* orthorhombic O9Pb3SnTi2 in Pmm2, neutral Pb on the Ti site, 30-atom supercell, referenced to the pure elements: r2SCAN+rVV10 (remark: doubtful: it includes the strain energy of another functional's geometry) formation energy 7.89 eV
* NaCaAlH6 in F-43m, on the lattice of NaSrAlH6: r²SCAN lowest optical phonon at the zone centre (negative if imaginary) -439.0 cm⁻¹, mean electronic relative permittivity 3.653, long-wavelength refractive index (mean over directions) 1.911, birefringence (extraordinary less ordinary index) 0.000
* tetragonal KNaNbNdO5 in P4/nmm: r²SCAN electrons per atom (filled shells, O 2p) 4.9, band centre from the valence band top (filled shells, O 2p) -1.93 eV
* orthorhombic Cl7Mo2O2Tl in Pmmn: r2SCAN+U+rVV10 mean on site force constant (Tl) 17 N/m, mean on site force constant (Mo) 518 N/m, mean on site force constant (O) 316 N/m, mean on site force constant (Cl) 93 N/m
* AlCrSe3 in Pnma: r²SCAN mean Bader basin volume (Al) 6.2 Å³, mean Bader basin volume (Cr) 10.9 Å³, mean Bader basin volume (Se) 33.7 Å³
* orthorhombic BaCl5Pd in Immm: r2SCAN+rVV10 energy above hull 17 meV/atom, cohesive energy 3.56 eV/atom, density 3.87 g/cm³
* trigonal In3Ni2 in P-3m1: HSE (remark: doubtful: it includes the strain energy of another functional's geometry) formation energy -0.27 eV per atom [lab value: formation enthalpy = -0.215 eV per atom (at 298 K)]
* monoclinic O7P2Pd2 in C2/c: r2SCAN with spin–orbit coupling (remark: The undoped crystal's own electrons and holes change the coefficient by 10 μV/K or more up to 10¹⁹ per cm³ at 900 K, and the second set's often at heavier doping and lower temperature too. Those values, of which some even have their sign reversed, hang on the gap, and on giving electrons and holes the same relaxation time. r2SCAN usually makes a gap too narrow. HSE06 gives these bands a gap of 2.85 eV; The holes are so heavy that they may hop rather than move in bands, which the calculation assumes) undoped conductivity over relaxation time (600 K) 0.00027 ×10¹⁸ per Ω m s, undoped conductivity over relaxation time (900 K) 0.015 ×10¹⁸ per Ω m s
* BiSb3O9 in P21/m, Ni on Sb's site, site 4f at 0.47 0.01 0.7, in equilibrium with the phases into which the crystal would decompose: r2SCAN with HSE06 band edges formation energy with Fermi level at valence band top (charge +2) 3.63 eV, formation energy with Fermi level at valence band top (charge 0) 4.65 eV, formation energy with Fermi level at valence band top (charge -1) 5.99 eV, formation energy with Fermi level at valence band top (charge -2) 7.43 eV, formation energy with Fermi level at valence band top (charge -3) 9.96 eV
* trigonal AgF6NaPt in P312: r²SCAN lowest optical phonon at the zone centre (negative if imaginary) -35.23 cm⁻¹, mean electronic relative permittivity 2.532, long-wavelength refractive index (mean over directions) 1.591, birefringence (extraordinary less ordinary index) -0.145
* monoclinic Mn2Te3 in P2_1/m: r²SCAN resistivity times mean free path along worst axis 38.3 ×10⁻¹⁶ Ω m², spin polarisation of current 97 %
* monoclinic AtBiCdO2 in P2_1/m: r2SCAN+rVV10 energy above hull 7 meV/atom, density 8.27 g/cm³, formation energy with spin-orbit coupling -1.002 eV/atom
* kotulskite (PdTe) in P63/mmc: r2SCAN, intrinsic part, bands filled at 300 K spin Hall conductivity in r2SCAN with the spin along its own flow 52 ħ/e S/cm, spin Hall conductivity in r2SCAN 52 ħ/e S/cm
* monoclinic CaF5Fe in P2_1/c: r2SCAN+U elastic constant (C44) 35.9 GPa, elastic constant (C55) 24.3 GPa, elastic constant (C66) 63.4 GPa, elastic constant (C15) 4.3 GPa, elastic constant (C25) 8.7 GPa, elastic constant (C35) -17.5 GPa
* tetragonal Ag2Y in I4/mmm: revPBE formation energy -0.33 eV per atom [lab value: formation enthalpy = -79.8 kJ/mol (high-temperature direct synthesis calorimetry)]
* wurtzite SeZn in P6_3mc, interstitial Zn: r2SCAN with HSE06 band edges (remark: further charges may be stable) zero phonon line (hole capture at charge +1) 1.39 eV, relaxation energy (hole capture at charge +1) 0.46 eV, mean phonon energy (hole capture at charge +1) 21 meV, lower bound on the Huang Rhys factor (hole capture at charge +1) 21.9, classical barrier to nonradiative capture (hole capture at charge +1) 0.47 eV, emission peak if radiative (hole capture at charge +1) 0.93 eV
* rhombohedral NaSe2Ti in R-3m: r2SCAN with spin–orbit coupling orbital moments (spins along c, Ti) -0.019 μB, orbital moments (spins along a, Ti) -0.020 μB, orbital moments (spins along a, Se) 0.002 μB
* Rb2FeP2O6 in C2/m: r2SCAN+U energy above hull 41 meV/atom, density 4.14 g/cm³
* orthorhombic AlCa3P3 in Pnma: HSE calculated least direct gap 1.56 eV, calculated band gap with spin-orbit coupling 1.56 eV
* Y2CoSn4 in Amm2: r²SCAN (remark: metallic, and in good metals electrons carry most of the heat) bulk over shear modulus 2.01, longitudinal sound speed 4.08 km/s, transverse sound speed 2.23 km/s, mean sound speed 2.49 km/s, Debye temperature 258 K, minimum lattice thermal conductivity 0.58 W/(m K)
* rhombohedral AcClTl in R-3m: r2SCAN+rVV10 electron density of states mass 0.57 m_e, effective density of conduction states at 300 K 1.1e+19 per cm³, distance to the next conduction band 0.55 eV, hole mass 2.0 m_e, hole density of states mass 3.6 m_e, effective density of valence states at 300 K 1.7e+20 per cm³
* tetragonal Ge2Mn2Y in I4/mmm: r2SCAN with spin–orbit coupling magnetic anisotropy constant 0.60 MJ/m³, magnetic anisotropy energy 0.17 meV per magnetic atom
* monoclinic Fe3LaSi6Y2 in C2/m: PET-OMat-S (machine-learned potential) shear modulus (Hill average) 55.49 GPa, Young's modulus (Hill average) 142.7 GPa, highest zone-centre vibration of the computed cell 378.1 cm⁻¹, energy of mixing from LaFeSi2 and YFeSi2 in the R-3m structure 13.24 meV/atom, Poisson's ratio (Hill average) 0.285, longitudinal speed of sound in a polycrystal 5.902 km/s
* orthorhombic BrOV in Pmmn: r2SCAN+U+rVV10 shear modulus 28 GPa, Young's modulus 69 GPa